Simulation summary

r2SCAN predicts that Ir7Si (space group Fm-3m) has a density of states at the Fermi level of 0.54 per eV per atom.
r2SCAN predicts that Ra3CdNb2O9 (space group #164) has a band gap Eg neglecting spin-orbit coupling (r2SCAN) of 3.50 eV.
r2SCAN+U+rVV10 predicts that Rb2CuCl4 (space group Cmce) has an electric field gradient Vzz at Rb of -0.46 ×10²¹ V/m², a ηQ(Rb) of 0.04, a modulus of the rubidium nuclear quadrupole coupling e²Qq/h of 1.49 MHz, a highest nuclear quadrupole resonance frequency of rubidium of 0.747 MHz, an electric field gradient Vzz at Cu of -13.2 ×10²¹ V/m² and a ηQ(Cu) of 0.02.
Experiment gives Zr2N2S (P-3m1) a volume of 14.43 Å³/atom (diffraction). PET-MAD-S 1.6 (machine-learned potential) gives Zr2N2S (space group I4/mmm) an atomic volume of 20.7 Å³ per atom.
rVV10 predicts that AlClBrI (space group #11) has a calculated direct band gap of 3.041 eV.
r2SCAN + SOC gives CoIr (space group #141) an orbital moment of Co for c-axis magnetisation of 0.065 μB, an orbital moment of Ir for c-axis magnetisation of -0.015 μB and an orbital moment of Ir for a-axis magnetisation of -0.025 μB.
r2SCAN+U+rVV10 predicts that CrTa2F12 (space group #2) has a formation enthalpy of -3.33 eV atom⁻¹.
SOGGA11 gives ZrSiC2 (space group #156) a lowest ω_opt(Γ) (< 0 if imaginary) of 170.6 cm⁻¹.
r2SCAN + SOC gives p-type conduction in CaCl2-type calcium dibromide a max. power factor/τ (T = 300 K) of 6.9 ×10¹⁰ W/(m K² s), a max. power factor/τ (T = 600 K) of 20 ×10¹⁰ W/(m K² s) and a max. power factor/τ (T = 900 K) of 27 ×10¹⁰ W/(m K² s).
HSE06 predicts that Li3Ni4SbO8 (space group #139) has a calculated E_gap of 3.92 eV.
r2SCAN predicts that LaYInAl (space group #99) has a reflectance at a wavelength of 450 nm of 61 %, a reflectance at a wavelength of 550 nm of 61 %, a reflectance at a wavelength of 633 nm of 62 % and a reflectance at a wavelength of 650 nm of 62 %.
r2SCAN gives Cu3Ag2Al2 (space group #12) a calculated E_gap of 0.00 eV.